Simulation summary

r2SCAN+D3(BJ) predicts that AgCNO [P21/m] has a wavenumber of the lowest-lying optical phonon at the Brillouin zone centre (negative if imaginary) of 30.63 1/cm.

r2SCAN+D4 gives the (0001) face of Sb3Se2Te [P-3m1] a work function Φ of 4.41 eV.

r²SCAN gives H6O6Sr2Zn [P21/c] a F_vib(50 K) of 155 meV atom⁻¹, a F_vib(100 K) of 153 meV atom⁻¹, a F_vib(200 K) of 145 meV atom⁻¹, a F_vib(298 K) of 130 meV atom⁻¹, a F_vib(600 K) of 54 meV atom⁻¹ and a F_vib(1000 K) of -92 meV atom⁻¹.

r²SCAN predicts that the Ta-Ru-Zn compound Ta4Ru5Zn [P4/mmm] has a real relative permittivity (n² − k²) at 633 nm of 16 and a dielectric loss factor ε″ at 633 nm wavelength of 23.

r²SCAN predicts that K2Sn2O3 [I213] has a G-modulus of 19.0 GPa, an E of 46.0 GPa, a Poisson's ratio ν of 0.21, a crystal density of 4.13 g/cc, an incompressibility K of 26.6 GPa and a universal anisotropic index of 0.05. Experiment gives K2Sn2O3 (rhombohedral, R-3m) a density of 3.98 g/cm³.

r2SCAN+rVV10 predicts that Cl3Re3Te8 [P21212] has an energy above the convex hull of 0.0 meV atom⁻¹, a cohesion energy of 3.78 eV/atom, a crystal density of 6.70 g/cc and a formation energy E_f calculated with spin–orbit coupling (SOC) of -0.336 eV/atom.

r2SCAN+rVV10 gives Ag2CdCl6 (silver cadmium chloride) [P21/c] a calculated Eg of 0.32 eV.

r2SCAN0 gives aragonite (CCaO3) a volume of 11.1 Å^3/atom. Experiment gives it a volume of 12.53 Å³/atom (diffraction).

r²SCAN gives Ba2CaO6Te [Fm-3m] (at T = 600 K) an upper cut-off frequency enclosing 50% of the integrated spectral thermal conductivity κ(ω) of 75 1/cm and an upper cut-off frequency enclosing 90% of the integrated spectral thermal conductivity κ(ω) of 281 1/cm.

r²SCAN predicts that Ag5(PO4)Te [P4/nmm] has a B/G ratio of 3.46, a longitudinal acoustic velocity of 3.63 km/s, a shear-wave speed cs of 1.66 km/s, an average elastic wave velocity vm of 1.87 km/s, a Debye temperature (ΘD) of 219 K and a minimum lattice thermal conductivity of 0.60 W m⁻¹ K⁻¹.

r²SCAN gives the Hf-Bi compound HfBi [Cmcm] a crystal density of 13.06 g/cc, a formation energy ΔEcp relative to the most competing phases of -10 meV atom⁻¹, a cohesion energy of 4.57 eV/atom and a DOS at EF of 0.49 per eV per atom.

r2SCAN+rVV10 gives NaIn2Se2 (sodium indium selenide) [R-3m] a compression modulus of 41 GPa.

r2SCAN+rVV10 gives L12-ordered CoNi3 (remark: doubtful) a magnetic moment of 1.04 μB/atom. Experimentally, Co0.25Ni0.75 (alloy, Fm-3m) has a saturation moment per atom of 0.89 μB.

PBEsol gives Cd5S4Se2Zn [Pmm2] (remark: doubtful) a static k value of 10.4.

PBEsol with spin–orbit coupling predicts that AsSc2Te [R-3m] has a phonon energy at which the cumulative resistivity at 77 K reaches 50% of its total of 15 meV.

r2SCAN+rVV10 gives AgAlSnTe4 (silver aluminum tin telluride) [I-4] (at T = 600 K) an upper cut-off frequency enclosing 50% of the integrated spectral thermal conductivity κ(ω) of 25 1/cm and an upper cut-off frequency enclosing 90% of the integrated spectral thermal conductivity κ(ω) of 46 1/cm.